Computed values

Al2O3–SiO2–CaO glass (50.4 mol% Al2O3, 42.1 mol% SiO2, 7.5 mol% CaO) by DFT-r2SCAN (remark: a learned potential made the glass) → static dielectric constant 7.117
LiLa4CuO8 in Cmmm, holes by r²SCAN+SOC (remark: The undoped crystal's own electrons and holes change the coefficient by 10 μV/K or more up to 10¹⁹ per cm³ at 900 K, and the second set's often at heavier doping and lower temperature too. Those values hang on the gap, and on giving electrons and holes the same relaxation time. r2SCAN usually makes a gap too narrow. HSE06 gives these bands a gap of 2.64 eV) → Seebeck coefficient at 600 K (doping 1e+18 per cm³) 735 μV/K, Seebeck coefficient at 600 K (doping 1e+19 per cm³) 537 μV/K, Seebeck coefficient at 600 K (doping 1e+20 per cm³) 338 μV/K, Seebeck coefficient at 600 K (doping 1e+21 per cm³) 142 μV/K
plutonium germanide (PuGe3) in No. 221 by DFT-r2SCAN → shear modulus 47 GPa
Cu2SiSeS2 in Imm2 by DFT-r2SCAN → elastic constant (C11) 137 GPa, elastic constant (C12) 40.8 GPa, elastic constant (C13) 68.4 GPa, elastic constant (C22) 145 GPa, elastic constant (C23) 63.2 GPa, elastic constant (C33) 112 GPa
copper iron bromide (CuFeBr4) in No. 82 by r²SCAN+U+rVV10 → distance to the next valence band of its spin 0.00 eV
Ni-In-Sn compound Ni4InSn6 in No. 121 by DFT-r2SCAN → energy of formation -0.03 eV/atom
Ti-Fe-Rh-Ga compound TiFeRhGa in No. 216, at 600 kelvin by DFT-r2SCAN → frequency below which heat is carried in 100 nm grains (50%) 125 cm-1, frequency below which heat is carried in 100 nm grains (90%) 227 cm-1
calcium copper silicide (Ca3Cu4Si2) in No. 12, neutral Si_{i} center, 27 atoms per supercell by vdW-DF3-opt2 → density of states within about 0.4 eV of the Fermi level 0.404 states/eV per atom
Cu2HgSiTe3Se in No. 8 by DFT-HSE06 → calculated least direct gap 0.81 eV
lanthanum copper germanide (LaCu2Ge2) in No. 129 by DFT-r2SCAN → unscreened plasma energy of free electrons 4.54 eV, least unscreened plasma energy over polarisations 3.83 eV, lowest plasmon 14.58 eV, sunlight absorbed by an opaque piece 42 %, daylight through a 10 nm film 27 %, width of hyperbolic range 0.00 eV
cadmium aluminum tin oxide (CdAl2SnO6) in No. 164, (0001) in-plane biaxial strain of -2% by rev-vdW-DF2 → energy relative to the unstrained cell 5.689 meV/atom, mean in-plane stress, positive in tension -4.378 GPa
Sr3AsP2 in No. 189 by r²SCAN+rVV10 → mean Bader basin volume (Sr) 20.7 Å³, mean Bader basin volume (As) 38.8 Å³, mean Bader basin volume (P) 36.5 Å³
ZnSe2O5 in Pbcn, (001) surface, ending in Se over O, from the bulk band edges by DFT-HSE06 → surface ionization energy 6.61 eV
Dion–Jacobson CsBa2Nb3O10 by DFT-r2SCAN → elastic constant (C11) 267 GPa, elastic constant (C12) 53.6 GPa, elastic constant (C13) 59.1 GPa, elastic constant (C33) 89.5 GPa, elastic constant (C44) 31.0 GPa, elastic constant (C66) 79.5 GPa
barium holmium telluride (BaHo2Te4) in No. 62 by r²SCAN+rVV10 → volume 34.8 Å³/atom; vs experiment: volume 34.70 Å³/atom (diffraction)
Sc4SnC2Se in No. 187, neutral V_{C} center, relative to the pure elements, supercell of 32 atoms by DFT-PBEsol → defect formation energy 1.55 eV
ordered Sr0.75Ca0.25 in No. 47 by DFT-r2SCAN → cohesive energy 1.85 eV/atom, density 2.37 g/cm³
Mo-Al compound MoAl3 in No. 71 by DFT-r2SCAN → field gradient Vzz (Mo) 6.43 ×10²¹ V/m², field gradient's asymmetry (Mo) 0.95, quadrupole coupling size (Mo) 3.42 MHz, highest NQR line (Mo) 0.911 MHz
ZnB4Sb3 in No. 1 by r²SCAN+rVV10 → density 5.60 g/cm³, energy above competing phases 46 meV/atom, cohesive energy 4.39 eV/atom, states at Fermi level 0.08 per eV per atom
kermesite (Sb2OS2) by r²SCAN+rVV10 → electrons per atom (filled shells, Sb 5s) 1.7, band centre from the valence band top (filled shells, Sb 5s) -7.46 eV, electrons per atom (filled shells, Sb 5p) 1.9, band centre from the valence band top (filled shells, Sb 5p) -3.42 eV, electrons per atom (filled shells, O 2p) 5.0, band centre from the valence band top (filled shells, O 2p) -3.79 eV
zirconium tin platinum sulfide (ZrSnPtS6) in No. 156, under +1.5% shear between [11-20] and [1-100] by PET-MAD-S 1.6+D3(BJ) (machine-learned potential) (remark: without LO-TO splitting) → top optical phonon 370 cm-1
Ta-Rh-Pb compound TaRhPb in No. 216, lattice fixed to that of TaRhSn by PBEsol+DMFT → largest lasting moment of a d shell in the paramagnet 0.000 μB, largest instantaneous moment of a d shell 1.204 μB
Bi2O2Se(101) in No. 139, top layer Bi, then O by DFT-r2SCAN → outer atoms move out from slab middle (Bi) -0.17 Å
strontium cadmium oxide (SrCd3O4) in No. 221 by DFT-HSE06 (remark: without LO-TO splitting) → top optical phonon 444 cm-1
La2Ni2Ge2C in No. 12 by DFT-HSE06 → calculated band gap 0.00 eV
tetragonal TaP (101)/triclinic In4Sn3O12 (01-1) by r²SCAN+rVV10 (remark: this method failed a lab check: work of separation) → work of separation 2.95 J/m²
ordered ZnTe0.25Se0.75 in No. 160, electron trapped by its own lattice distortion by r²SCAN+rVV10 (remark: no self-trapped carrier was found) → trapping energy 0.00 eV
ordered AgCl0.5Br0.5(100) in No. 42, 16.8 Å slab by mTASK → surface electron affinity 2.77 eV
SbB2O4F in P32, holes by HSE06+SOC → Seebeck coefficient at 900 K (doping 1e+18 per cm³) 792 μV/K, Seebeck coefficient at 900 K (doping 1e+19 per cm³) 594 μV/K, Seebeck coefficient at 900 K (doping 1e+20 per cm³) 396 μV/K, Seebeck coefficient at 900 K (doping 1e+21 per cm³) 201 μV/K
Y8P3Se4S in No. 166 by DFT-r2SCAN → elastic constant (C11) 158 GPa, elastic constant (C12) 42.1 GPa, elastic constant (C13) 57.6 GPa, elastic constant (C33) 138 GPa, elastic constant (C44) 70.9 GPa, elastic constant (C14) -22.8 GPa
Na-Sr-Yb-Bi compound Na3Sr2YbBi3 in No. 38 by r²SCAN+rVV10 → electrons per atom (filled shells, Yb 5d) 1.4, electrons per atom (filled shells, Yb 4f) 13.9, electrons per atom (filled shells, Bi 6s) 1.7, band centre from the Fermi level (filled shells, Bi 6s) -11.04 eV, electrons per atom (filled shells, Bi 6p) 4.6
V-Mn-Fe compound V5MnFe4 in No. 123 by rVV10 (remark: doubtful) → net moment 0.30 μB/atom